## Cu3Ni [Cmmm]
r2SCAN meta-GGA results
mean atomic volume: 11 A^3/atom

## Ag2TlF6 [P21/c]
r2SCAN meta-GGA results
mean atomic volume: 16 A^3/atom

## Y2Au2ZnHg2 [P-1]
r2SCAN meta-GGA results
mean atomic volume: 22 A^3/atom

## NiCuLiF6 [P42nm]
r2SCAN+U results
mean atomic volume: 10 A^3/atom

## PtPd5As [P4/mmm], +1.5% biaxial strain in the (001) plane
TM results
mean atomic volume: 16 A^3/atom

## Li3CmTe3 [R-3]
r2SCAN+rVV10 results
mean atomic volume: 28 A^3/atom

## AlOsMn [P4/nmm], +1% uniaxial strain along [100]
PET-OMat-S (machine-learned potential) results
mean atomic volume: 13 A^3/atom

## Mg2ZnO3 [P-3m1]
r2SCAN meta-GGA results
mean atomic volume: 9 A^3/atom

## NiCaH3BP2O10 [C2/c]
r2SCAN+U results
mean atomic volume: 10 A^3/atom
expt.: volume = 9.76 Å³/atom (295 K, diffraction)

## orthorhombic elemental iodine
r2SCAN meta-GGA results
mean atomic volume: 44 A^3/atom
expt.: volume = 41.15 Å³/atom (100 K, diffraction)

## CsCl-type AlSc
DFT (PBEsol) results
mean atomic volume: 19 A^3/atom

## Mo3CsSe3 [P63/m]
r2SCAN+rVV10 results
mean atomic volume: 25 A^3/atom

## W2SiGe3 [Amm2]
r2SCAN meta-GGA results
mean atomic volume: 15 A^3/atom

## In2Rh3Nb [P4/mmm]
HSE03 results
mean atomic volume: 16 A^3/atom

## stannous sulfide [Pm-3m]
MS2 results
mean atomic volume: 21 A^3/atom
expt.: SnS (Pnma): volume = 24.54 Å³/atom (diffraction)

## Pb3Ag3Eu2Ca [P-6m2]
r2SCAN meta-GGA results
mean atomic volume: 27 A^3/atom